Simulation summary

Crystal  Space group  Case  experiment  Functional  Result
CdInS2Cl  P3m1  -  -  rev-vdW-DF2  crystal density 4.40 g/cm³; ΔE vs. competing phases 40 meV/atom
LiIrGa₂  P4/mmm  -  LiIrGa2 (Fm-3m): volume = 13.53 Å³/atom (diffraction)  r²SCAN  cell volume per atom 13.9 A^3/atom
CdMnCl4  -  sheet, -1% uniaxial strain in its plane, at right angles to a shortest lattice vector  -  GGA-PBEsol  EA 4.34 eV
Ga₂CS  P6₃/mmc  -  -  GGA-PBEsol  crystal density 5.877 g/cm³; mean NN distance 2.271 Å; length of lattice vector a 3.274 Å; lattice constant c 11.17 Å; average of the 3 shortest interatomic distances from the Ga site 2.179 Å
tetra-auricupride (AuCu)  -  (001) biaxial strain, ε = +0.5%  -  GGA-PBEsol  calculated band-gap energy 0.00 eV
ordered Mg₀.₈₇₅Zn₀.₁₂₅  P-6m2  -  -  r²SCAN  mean density of states in a window of roughly ±0.4 eV centred on EF 0.336 states/eV per atom; mixing enthalpy (reference states: Zn and Mg, both in space group P63/mmc) 3.386 meV/atom
cubic perovskite CsCaCl₃  -  -  -  GGA-PBEsol  minimum optical phonon frequency ω_min at the Γ point (imaginary modes negative) 42.45 cm-1
CdI2-type GeTe₂  -  -  GeTe2 (amorphous): optical gap = 0.85 eV (film, as-deposited by vacuum evaporation, Tauc plot)  HSE  calculated band-gap energy 0.00 eV
cubic AlP  -  external pressure of 6 GPa  -  PET-MAD-S 1.6 (machine-learned potential)  cell volume per atom 19.2 A^3/atom
antifluorite Li₂O  -  -  density = 2.013 g/cm³ (given as specific gravity), cohesive energy = 279 kcal/mol, or 4.03 eV per atom (298 K)  r²SCAN  crystal density 2.08 g/cm³; ΔE vs. competing phases -734 meV/atom; E_coh 3.98 eV/atom
Mg₂ScTaO₆  R3  -  -  HSE  magnetic moment per atom 0.00 Bohr magnetons per atom
CaGaF₅  C2/c  temperature: 300  -  Boltzmann equation in PET-MAD, on a structure that the potential relaxed and DFT didn't  average lattice thermal conductivity at room temperature from the Boltzmann transport equation with a machine-learned potential 2.31 W m-1 K-1; lattice contribution to the thermal conductivity at room temperature, maximum over all directions (Boltzmann transport, machine-learnt potential) 2.99 W m-1 K-1; lowest directional lattice thermal conductivity at room temperature from the Boltzmann transport equation with a machine-learning interatomic potential 1.57 W m-1 K-1; κph anisotropy ratio (max/min, 300 K, MLFF + BTE) 1.91; average lattice thermal conductivity without isotope scattering at room temperature from the Boltzmann transport equation with a machine-learned interatomic potential 2.32 W m-1 K-1; phonon ⟨Γ/ω⟩ at room temperature (MLIP, BTE) 6.5 %